First-principles data

compound & space group & system & experiment & method & coefficient of linear expansion at 300 K averaged over the three principal axes [×10⁻⁶ K⁻¹] & mode-averaged Grüneisen parameter at T = 300 K & heat capacity C$_p$ at 300 K [J/(mol K)] & absolute entropy at 298.15 K [J/(mol K)] \\
\hline
zinc-blende GaN & F$\bar{4}$3m & - & GaN (2H, P63mc): linear thermal expansion coefficient = 5.6 10⁻⁶/K; GaN (P63mc): heat capacity = 35.16 J/(mol K) (300 K, handbook value), standard entropy = 36.5 J/(mol K) (powder, 298 K, heat-capacity calorimetry) & PET-OMAD-S (machine-learned potential) & 4.079 & 0.842 & 35.94 & 33.62 \\
AlP & I-4m2 & - & AlP (F-43m): heat capacity = 42.04 J/(mol K) (298.15 K); AlP (zinc blende, F-43m): linear thermal expansion coefficient = 4.5 10⁻⁶/K; AlP (zincblende, F-43m): standard entropy = 47.3 J/(mol K) (298.15 K) & PET-OMAD-S (machine-learned potential) & 2.778 & 0.412 & 41.46 & 43.12 \\
CsK3Cl4 & Pm-3m & - & - & PET-OMAD-S (machine-learned potential) & 37.81 & 1.630 & 206.56 & 376.48 \\
scandium aluminum nitride ScAl$_3$N$_4$ & Cm & - & - & PBEsol & 3.150 & 0.704 & 131.12 & 98.16 \\
Sc$_4$SbP$_3$ & Pm$\bar{3}$m & - & - & PET-OMAD-S (machine-learned potential) & 10.10 & 1.467 & 184.24 & 221.04 \\
B2 NiGa & Pm$\bar{3}$m & - & linear thermal expansion coefficient = 15.7 10⁻⁶/K (293 K, provisional recommended values) & PBEsol & 16.77 & 2.647 & 49.84 & 69.56 \\
rock-salt TaC & Fm-3m & at 5 GPa & TaC (Fm-3m) at ambient pressure: linear thermal expansion coefficient = 6.29 10⁻⁶/K (293 to 1373 K), heat capacity = 8.79 cal/(mol K) (298 K), standard entropy = 10.1 cal/(mol K) (298 K) & PET-OMAD-S (machine-learned potential) & 6.113 & 2.144 & 36.76 & 46.14 \\
body-centered cubic Ta & - & - & linear thermal expansion coefficient = 6.5 10⁻⁶/K (body-centered cubic), Grüneisen parameter = 1.75 (bcc), heat capacity = 25.3 J/(mol K) (293 K), standard entropy = 41.51 J/(mol K) (bcc, 298 K) & PET-OMAD-S (machine-learned potential) & 7.862 & 1.829 & 24.65 & 43.27 \\